Computed values

According to r²SCAN+rVV10, Na2GeP2Se6 (C2/m) has a theoretical band gap of 1.14 eV.
According to PW91, perovskite potassium trifluorozincate (under 12 GPa) has a volume of 12.2 Å³/atom. In the lab, KZnF3 (Pm-3m) at ambient pressure shows a volume of 13.29 Å³/atom (diffraction).
According to DFT-r2SCAN, ScPtAl (Pnma) has a density of 8.46 g/cm³, an energy above competing phases of -99 meV/atom, a cohesive energy of 5.67 eV/atom and a states at Fermi level of 0.44 per eV per atom.
According to DFT-PBEsol, diamond cubic silicon (under 4 GPa) (remark: doubtful) has a mean linear thermal expansion coefficient at 300 K of 1.033 10⁻⁶/K. Experimentally, Si (Fd-3m) at ambient pressure has a linear thermal expansion coefficient of 2.616 10⁻⁶/K (300 K, handbook value).
At the VASP (PBEsol) level, WSe2, doped with 10^19.5 cm⁻³ Nb, grown at 700 °C with anion share 0.5 (remark: in holes, at the solubility limit) shows a log10 of the doping limit per cm³ of 20.99.
At the r²SCAN+rVV10, from the optical spectrum level, Pt2Al (Pnma) shows a plasma energy of the free electrons of 4.18 eV.
At the DFT (LDA) level, NbCoPb(110) surface (F-43m) (8.5 Å thick) (remark: doubtful: it includes the strain energy of another functional's geometry) shows a surface energy of 2.11 J/m2.
According to r²SCAN+U, CsOsWO6 (Imma) has a density of 7.40 g/cm³.